Formula & Space group & Case & Functional & Remark & Result & expt. \\
\hline
monoclinic MgI2·2H2O & C2/m, No. 12 & - & r2SCAN+rVV10 & - & electron mass 22° off the [101] direction 0.28 m0; electron mass parallel to the b-axis 0.32 m0; electron mass 15° off the [10−1] direction 0.34 m0 & - \\
orthorhombic O4 Pd1 Pt1 Rb2 & Amm2, No. 38 & (010)-oriented surface, slab thickness = 7.3 Å & PBEsol+DMFT & - & largest long-lived d-shell local moment in the paramagnetic state 0.063 Bohr magnetons; maximum equal-time d-shell moment 0.917 Bohr magnetons; quasiparticle mass renormalization 1.008 & - \\
tetragonal Al5 Ir1 Pt4 & P4/mmm, No. 123 & - & GGA-PBEsol & without LO-TO splitting & highest optical phonon frequency at Γ 385 cm^-1 & - \\
orthorhombic Ba2 In1 Ir2 & Immm, No. 71 & - & r²SCAN & - & D(EF) with spin-orbit interaction 0.59 per eV per atom & - \\
tetragonal Cl1 Li1 & P4_2/mnm, No. 136 & (110)-oriented surface, slab thickness = 11.6 Å & HSE & - & ⟨dNN⟩ 2.276 Å; z_max − z_min of the slab's atomic positions 10.47 Å; separation of the closest pair of atoms 2.188 Å & - \\
tetragonal Cl4 K2 O2 Ru1 & I4/mmm, No. 139 & - & MACE-MPA-0 (machine-learned potential) & - & Hill shear modulus 5.46 GPa; modulus of elasticity (Hill average) 14.16 GPa; elastic stiffness coefficient c11 17.24 GPa; elastic stiffness coefficient c12 8.46 GPa; elastic stiffness coefficient c13 6.63 GPa; elastic stiffness coefficient c33 27.86 GPa & - \\
Ca5In2P6 & Pbam & at 600 K & r²SCAN & - & lattice thermal conductivity κL in the a direction 1.2 W/m·K; lattice thermal conductivity along [010] 1.2 W/m·K; c-axis phonon thermal conductivity kph 2.1 W/m·K & - \\
monoclinic C8H4N2 & P2_1/c, No. 14 & at a pressure of 3 GPa & rVV10 & - & V/N 9.5 Å3/atom & C8H4N2 (P21/c) at ambient pressure: volume = 11.77 Å³/atom (293 K, diffraction) \\